Calculated properties

## galena (PbS), -1.5% isotropic strain within the (001) plane
PBEsol results
remark: without LO-TO splitting
ω_max(Γ): 101 1/cm
observed: unstrained PbS (Fm-3m): highest zone-centre phonon 65.04 cm⁻¹ (300 K, zone-centre TO phonon)

## CsIr2B2 (space group I4/mmm)
r2SCAN+rVV10 results
formation enthalpy: -0.26 eV atom⁻¹

## AlScSi (space group Cmcm)
r2SCAN results
planar-surface αs: 44 %
quasi-static Q_LSPR (−ε1/ε2) at 633 nm: 0.00
optical reflectance for 633 nm light: 56 %
visible light transmittance of a film 10 nm thick: 19 %
difference in %R between polarizations (λ = 633 nm): 9 points
imaginary part of the interband dielectric function averaged over 800–2500 nm: 27.3

## YTlS₂ (space group R-3m)
r2SCAN results
calculated bandgap: 1.78 eV

## KNaBe2F6 (space group P1)
r2SCAN results
optical dielectric constant: 1.74

## hexagonal MoTe₂
r2SCAN+D4 results
calculated isolated monolayer bandgap: 1.15 eV

## Mo₂AlTlO₈ (space group P-3)
r2SCAN results
mean atomic volume: 16.3 Å³/atom

## rorisite (CaFCl) (space group P4/nmm), -1.5% biaxial strain in the (001) plane
r2SCAN results
average electron effective mass: 0.65 m0

## β-Ga2O3 (space group C2/m)
r2SCAN results
formation enthalpy: -2.09 eV atom⁻¹
observed: formation enthalpy -1080 kJ/mol (298 K)

## A15 V3Si (space group Pm-3n), at 12 GPa
PBE results
electronic density of states near the Fermi level (within about 0.2 eV): 1.474 states/eV per atom

## VCoPb₂O₅ (space group Pnma), j: 0.3, double counting: following, kelvin: 600
PBEsol+DMFT at 600 K with J = 0.3 eV results
magnetic-ion contribution to the states at the poorer edge of the DMFT gap (0 if there is no gap or a wide band sets it): 0.0 %

## CdPdYb (space group P-62m)
r2SCAN results
mass per unit volume: 10.05 g/cm³
decomposition energy (negative if stable): -31 meV per atom
cohesion energy: 3.09 eV atom⁻¹
density of states at the Fermi level: 0.63 per eV per atom

## Cr₂NiS₄ (space group C2/m)
r2SCAN results
mean atomic volume: 16.3 Å³/atom

## CeSrN₂ (space group R-3m)
r2SCAN results
mass per unit volume: 6.19 g/cm³
cohesion energy: 5.24 eV atom⁻¹

## Rh₂BaSb (space group P6₃/mmc)
r2SCAN+rVV10 results
net spin moment: 0.00 μ_B/atom

## CdTeMoO6 (space group P-421m), sheet, 2 layers
r2SCAN+rVV10 results
cleaving energy: 0.56 J m⁻²

## WTi (010) (space group Cmmm), 13.7 Å thick film
PBEsol results
electronic density of states near the Fermi level (within about 0.2 eV): 1.458 states/eV per atom

## Pb₂K₂O₃ (space group I2₁3)
r2SCAN results
remark: without LO-TO splitting
ω_max(Γ): 570 1/cm

## CsTaWO6 (space group R3m)
r2SCAN results
remark: without LO-TO splitting
ω_max(Γ): 928 1/cm

## ordered In₀.₅Ga₀.₅Se (space group Cm), freestanding sheet, 1-layer slab
PBEsol+D3 results
cleaving energy: 0.58 J m⁻²

## U₂Cs₂O₇ (space group C2/m)
r2SCAN results
mean atomic volume: 19.9 Å³/atom

## CuY₂ (space group Pnma)
r2SCAN results
mass per unit volume: 5.39 g/cm³
decomposition energy (negative if stable): 3 meV per atom
cohesion energy: 4.20 eV atom⁻¹
density of states at the Fermi level: 0.80 per eV per atom

## Sn₃MgO₄ (space group I4mm), freestanding sheet, 1-layer slab
r2SCAN+D3(BJ) results
cleaving energy: 0.45 J m⁻²

## B₂NAs (space group P-4m2), -2% isotropic strain within the (001) plane
r2SCAN results
mean atomic volume: 9.3 Å³/atom